Calculated properties

- Li1 Rh2 Si2 (space group P4/mbm): DFT-r2SCAN shear modulus 76 GPa, tensile modulus 201 GPa
- Cd2 O4 Pb1 (space group Pbam): DFT-HSE06 computed bandgap energy 1.15 eV [observed: Cd2 O4 Pb1 (amorphous): optical gap 1.8 eV]
- α-germanium(II) telluride, -1% biaxial strain parallel to (0001): DFT-PBE frequency of the lowest Γ-point optical mode (negative values denote imaginary frequencies) 97.34 cm-1
- Ca1 Cs2 I6 Sc1 (space group P-6m2): r2SCAN+rVV10 signed distance to the hull of all other phases (positive above) 10 meV per atom
- Hg4 Se1 Te3 (space group P-43m): PET-OMAD-S (machine-learned potential) mean atomic volume 33.2 A^3/atom
- Tc3Os (space group P63/mmc): DFT-r2SCAN ρ 14.21 g/cm^3, signed distance to the hull of all other phases (positive above) -22 meV per atom, cohesive energy 6.79 eV atom⁻¹, N(EF) 0.85 per eV per atom
- F6 Ga1 Li1 Pb1 (space group P-31c): PBE0 mean atomic volume 13.8 A^3/atom
- Al2 Ge2 Sc1 (space group P-3m1): DFT-r2SCAN heat of formation -0.38 eV atom⁻¹
- GaBN2 (space group P-4m2): PET-OMAD-S (machine-learned potential) frequency of the lowest Γ-point optical mode (negative values denote imaginary frequencies) 328.5 cm-1
- Cr1 F6 Mg1 Rb2 (space group P4/mmm), transition: Néel: r2SCAN+U fit to orders, Monte Carlo antiferromagnetic ordering temperature T_N by total-energy mapping 9 K
- SiS2 (silicon(IV) sulfide) (space group P2_1/c), freestanding sheet, number of layers: 1: MACE-MPA-0+D3(BJ) (machine-learned potential) energy of cleavage 0.23 J m⁻²
- Eu2 Pb3 Te5 (space group I4/mmm): r2SCAN+rVV10 (remark: the magnetic order is undecided) largest atomic magnetic moment 6.89 μ_B, magnetisation μ0M 0.47 T, abs((N_↑ − N_↓)/(N_↑ + N_↓)) at EF 74 %, lowest energy among non-FM spin configurations, referenced to FM 0.0 meV per magnetic atom
- Ni9 P8 (space group Fm-3m): DFT-PBE ρ 5.30 g/cm^3, signed distance to the hull of all other phases (positive above) 82 meV per atom, cohesive energy 4.56 eV atom⁻¹, N(EF) 0.43 per eV per atom
- POBr3 (phosphoryl tribromide) (space group Pnma): r2SCAN+rVV10 mean atomic volume 27.2 A^3/atom [observed: volume 29.13 Å³/atom (diffraction)]
- α-titanium, -3.6% (0001) biaxial strain, out-of-plane dimension fixed: DFT-PBEsol computed bandgap energy 0.00 eV [observed: unstrained Ti (P63/mmc): band gap 0 eV (a metal, no gap)]
- SiCH2Br2 (space group Ama2): DFT-HSE06 computed bandgap energy 5.31 eV
- LaSc5Zn6 (space group P4/mmm): DFT-r2SCAN highest zone-centre vibrational wavenumber excluding the longitudinal-optical (LO) shift 222 cm-1, lowest optical phonon frequency 51 cm-1, vibrational frequency of lanthanum moving in phase with its own copies 79 cm-1
- V2Te4O13 (space group P21/c): r2SCAN+D4 computed bandgap energy 2.76 eV
- B1 Ge3 Mn5 (space group P6_3/mcm): DFT-r2SCAN heat of formation -0.18 eV atom⁻¹
- C2 N4 Tl1 Y1 (space group P-3m1): r2SCAN+rVV10 mean atomic volume 16.1 A^3/atom
- C54 TiSi2 (space group Fddd), -0.75% uniaxial strain along [010]: DFT-r2SCAN N(E) within ~0.2 eV of EF 0.341 states/eV per atom, intraband plasma frequency ωp (isotropic average) 5.359 eV, orientation-averaged ρλ product 12.00 10⁻¹⁶ Ω m², E_strained − E_unstrained 0.861 meV per atom, σ (uniaxial, tension positive) -2.574 GPa [observed: unstrained TiSi2 (Fddd): plasma energy 4.2 eV (Drude fit to optical constants)]
- C1 N2 Ta2 Ti1 (space group P-6m2): DFT-r2SCAN N(E) within ~0.2 eV of EF 0.342 states/eV per atom, spin polarisation of the electronic states near the Fermi level -4.21 %, highest spin moment of any atom 0.732 μ_B
- C (space group R-3m), sheet, 5 layers: DFT (LDA) energy of cleavage 0.19 J m⁻²
- HfPtS4 (space group P2/m): DFT-r2SCAN mh* (harmonic average over directions) 0.585 m₀
- KPF6 (space group F-43m): PBE0 computed bandgap energy 10.58 eV
- C2 Hf1 Ta1 (space group P4/nmm): DFT-PBEsol electrical resistivity at 300 K 22.4 uOhm cm
- Ba3AsN (space group P63/mmc): r2SCAN, of the electrons alone birefringence magnitude 0.122, real part of the refractive index 2.995
- Cu1 Ni1 O8 Te2 (space group P2_1/c): DFT-r2SCAN ρ 6.35 g/cm^3, signed distance to the hull of all other phases (positive above) 1 meV per atom, cohesive energy 4.00 eV atom⁻¹
- Li13 N5 Ni2 (space group P6/mmm): DFT-r2SCAN largest atomic magnetic moment 0.73 μ_B, magnetisation μ0M 0.11 T, abs((N_↑ − N_↓)/(N_↑ + N_↓)) at EF 98 %, lowest energy among non-FM spin configurations, referenced to FM 0.0 meV per magnetic atom
- Cs1 Pa2 Rb1 S6 (space group Fm-3m): DFT-HSE06 computed direct band gap 2.11 eV
- Br2 Nb1 S2 (space group C2/m): the Bethe-Salpeter equation (on r2SCAN's bands) BSE binding energy of the lowest singlet exciton 0.568 eV, E(first non-dark singlet) − E(S1) 329 meV, exciton singlet–triplet splitting 193.8 meV
- K2 Mn3 S4 (space group P2/c): DFT-PBE ρ 3.00 g/cm^3, signed distance to the hull of all other phases (positive above) -78 meV per atom, cohesive energy 3.80 eV atom⁻¹ [observed: K2 Mn3 S4 (orthorhombic): density 2.83 g/cm³ (single crystal, X-ray)]